First-principles data

IrRu2 (space group Immm) by r²SCAN-L → cell volume per atom 14.0 Å³ per atom
Ti3GaC (space group Cmcm), -1.6% uniaxial strain along [001] by r²SCAN+SOC → cell volume per atom 13.9 Å³ per atom
FeNbO2F4 (space group P21) by r²SCAN+U+rVV10 → cell volume per atom 13.2 Å³ per atom
RbHg2BSe4 (space group I222) by r²SCAN+rVV10 → cell volume per atom 26.6 Å³ per atom
BaAgSeF (space group P4/nmm) by HSE06 → cell volume per atom 22.6 Å³ per atom
zirconium tin oxide ZrSnO4 (space group I-4m2), +1.6% (001) biaxial strain by TM → cell volume per atom 14.4 Å³ per atom
magnesium cadmium telluride MgCd4Te5 (space group R3m) by PET-MAD-S 1.6 (machine-learned potential) → cell volume per atom 34.9 Å³ per atom
Ba2YCu2CoO7 (space group Pmmm) by r²SCAN+U → cell volume per atom 13.4 Å³ per atom
K-Au-Cd compound K5Au4Cd4 (space group I4/m) by r2SCAN → cell volume per atom 30.1 Å³ per atom
RbMgSbO4·6H2O (space group Pmn21) by r²SCAN+rVV10 → cell volume per atom 10.1 Å³ per atom
tin titanium selenide SnTiSe4 (space group C2/m) by rev-vdW-DF2 → cell volume per atom 24.1 Å³ per atom
In4B9Se9 (space group P-1) by r2SCAN → cell volume per atom 26.0 Å³ per atom
TaWIr2 (space group Pmmm) by r2SCAN → cell volume per atom 15.3 Å³ per atom
Ti-In-Al compound Ti5In4Al (space group P4/mmm) by r2SCAN → cell volume per atom 18.3 Å³ per atom
HfWCSi (space group R3m), at 20 GPa by PBEsol → cell volume per atom 12.9 Å³ per atom
Co-Ni-Ag compound CoNiAg14 (space group Cmmm) by PET-OMat-S (machine-learned potential) → cell volume per atom 17.0 Å³ per atom
Ti2CN (space group P-3m1), P-3m1 order with 33% unlike pairs by PET-OMat-S (machine-learned potential) → cell volume per atom 9.9 Å³ per atom
In3AlP2Sb2 (space group Pmm2) by PBEsol → cell volume per atom 28.3 Å³ per atom
KCeVWO6 (space group Cm) by r²SCAN+U → cell volume per atom 12.3 Å³ per atom
Tm2Te4SO14 (space group P-1) by r2SCAN → cell volume per atom 14.1 Å³ per atom [experiment: volume = 14.01 Å³/atom (100 K, diffraction)]
Sc-Rh-Zn-In compound Sc2Rh4ZnIn (space group R-3m) by r2SCAN → cell volume per atom 15.6 Å³ per atom
In3GaTeSe3 (space group R3m) by r2SCAN → cell volume per atom 31.1 Å³ per atom
AsSe2 (space group P21/c) by r²SCAN+rVV10 → cell volume per atom 25.7 Å³ per atom
Ta2Co3NiSi6 (space group R3m) by PBEsol → cell volume per atom 13.7 Å³ per atom
Ac2NSeI (space group C2/m) by r2SCAN → cell volume per atom 32.0 Å³ per atom
Mn2Si (space group P63/mmc) by r2SCAN → cell volume per atom 12.6 Å³ per atom
hafnium chromium gold carbide Hf2CrAuC (space group P4/mmm), at 4 GPa by HSE12s → cell volume per atom 15.2 Å³ per atom
Na3Cr3TiS8 (space group R-3m) by r2SCAN → cell volume per atom 18.9 Å³ per atom
BeCdSSe (space group R3m) by PBEsol → cell volume per atom 20.5 Å³ per atom
Mg3HgS3Se (space group Cm) by LDA → cell volume per atom 23.8 Å³ per atom
Ti3VRh2Pt2 (space group Fmmm) by HSE06 (remark: not the ground state; doubtful) → cell volume per atom 14.6 Å³ per atom
Li4ZnTeO6 (space group C2) by r2SCAN → cell volume per atom 9.3 Å³ per atom